Simulation summary

[r²SCAN+U] NiMn2Ti3(PO4)6 (space group R3, No. 146): enthalpy of formation = -2.64 eV/atom
[r²SCAN+rVV10 with HSE06 band edges] BaSb2Se4 (space group P21/c), N on Se's site, site 4e at 0.4 0.08 0.4, in the growth that favours it most (remark: further charges may be stable): midgap formation energy = 2.32 eV
[PET-MAD-S 1.6 (machine-learned potential)] Li2O (space group P42/mnm): frequency of the lowest Γ-point optical mode (negative values denote imaginary frequencies) = 179.4 cm^-1
[r2SCAN] barium yttrium fluoride (Ba3Y2F12) (space group P4/mbm, No. 127): E_above_hull = 30 meV/atom, cohesive energy per atom = 5.80 eV/atom, density ρ = 5.09 g/cm^3
[r2SCAN] yttrium platinum selenide (Y7Pt2Se2) (space group Imm2, No. 44) (remark: metallic, and in good metals electrons carry most of the heat): B/G = 2.01, longitudinal wave velocity = 4.08 km/s, shear wave velocity = 2.23 km/s, v_m = 2.49 km/s, T_Debye = 251 K, glass limit of κ_lat = 0.55 W/m-K
[r²SCAN+rVV10] (110) K2GeSe3 surface (space group P-1, No. 2): surface energy per unit area = 0.22 J/m²
[r2SCAN] Mg2Pb5S5Se2 (space group Cm): ⟨d⟩ from the Pb site to its 4 NNs = 2.947 Å
[vdW-DF3-opt2] C32H26N2O4 (space group P-1) (remark: doubtful: the cell isn't fully relaxed): volume per atom = 8.5 A^3/atom [lab value: volume 8.84 Å³/atom (150 K, diffraction)]